Task: estimate the DFT-r2SCAN result for Mg4Zr3 (space group I4/mmm).
Answer: formation energy per atom -0.01 eV/atom

Q: What does DFT-r2SCAN give for Cr₂Ru₅Ir (space group Amm2)?
A: The formation energy per atom is -0.03 eV/atom.

Q: What does PET-OMAD-S (machine-learned potential) give for Be₂Zn₂SeS₃ (space group C2)?
A: The formation energy per atom is -0.90 eV/atom.

Task: estimate the r2SCAN+rVV10 result for BiGa₂Se₄ (space group P4/nnc).
Answer: formation energy per atom -0.63 eV/atom

Q: What does r2SCAN+rVV10 give for Rb₂Hg₃I₈ (space group Cm)?
A: The formation energy per atom is -0.77 eV/atom.

Q: What does DFT-PBEsol give for WAu₅ (space group Cmmm)?
A: The formation energy per atom is 0.34 eV/atom.

Q: What does DFT-r2SCAN give for TlAgF₄ (space group Cmmm)?
A: The formation energy per atom is -1.70 eV/atom.

Q: What does r2SCAN+rVV10 give for AlC₃N₃Cl₆ (space group P-1)?
A: The formation energy per atom is -0.60 eV/atom.

Q: What does DFT-HSE06 give for wurtzite InSb?
A: The formation energy per atom is -0.22 eV/atom.
In experiments on InSb (cubic, F-43m), the formation enthalpy is -30.5 kJ/mol (298 K).

Q: What does rev-vdW-DF2 give for Tl₂MgSe₂ (space group R-3m)?
A: The formation energy per atom is -0.70 eV/atom.

Task: estimate the DFT-r2SCAN result for half-Heusler ZrIrAs (space group F-43m).
Answer: formation energy per atom -1.06 eV/atom

Task: estimate the DFT-r2SCAN result for LiAg3Te2 (space group C2/m).
Answer: formation energy per atom -0.33 eV/atom

Task: estimate the optB86b-vdW result for A15 Ti₃Pd.
Answer: formation energy per atom -0.36 eV/atom

Task: estimate the r2SCAN+D4 result for AsSeS (space group C2/m).
Answer: formation energy per atom -0.03 eV/atom

Task: estimate the r2SCAN+rVV10 result for BSe (space group P6₃/mmc).
Answer: formation energy per atom 1.05 eV/atom

Q: What does RPA give for V5Ge3 (space group I4/mcm) (on the r2SCAN structure)?
A: The formation energy per atom is -0.39 eV/atom.
In experiments on V5Ge3 (I4/mcm), the formation enthalpy is -331.8 kJ/mol, or -0.4299 eV/atom (tetragonal, 298 K).

Task: estimate the DFT-PBEsol result for WPtAl (space group P4/nmm).
Answer: formation energy per atom -0.34 eV/atom

Task: estimate the PET-OMat-S (machine-learned potential) result for Hf₂RuRh (space group P4/mmm) (1 + 1 superlattice).
Answer: formation energy per atom -0.82 eV/atom

Q: What does DFT (LDA) give for Sc₄PtAg₃ (space group P4/mmm)?
A: The formation energy per atom is -0.57 eV/atom.

Q: What does DFT-r2SCAN give for CaRhSn5 (space group P4/mmm)?
A: The formation energy per atom is -0.33 eV/atom.

Q: What does DFT-r2SCAN give for Cs3Ca2H7 (space group I4/mmm)?
A: The formation energy per atom is -0.47 eV/atom.

Task: estimate the DFT-r2SCAN result for Y₂ZrN₃ (space group P-3m1).
Answer: formation energy per atom -1.97 eV/atom

Q: What does r2SCAN+rVV10 give for C₈H₄IO₃Re (space group P2₁2₁2₁)?
A: The formation energy per atom is -0.24 eV/atom.

Task: estimate the RPA@PBEsol result for MoCo3 (space group I4/mmm) (remark: doubtful: it includes the strain energy of another functional's geometry).
Answer: formation energy per atom 0.11 eV/atom
Measurements on MoCo3 (P63/mmc) find a formation enthalpy of -21.2 kJ/mol (298 K, solid-electrolyte emf data).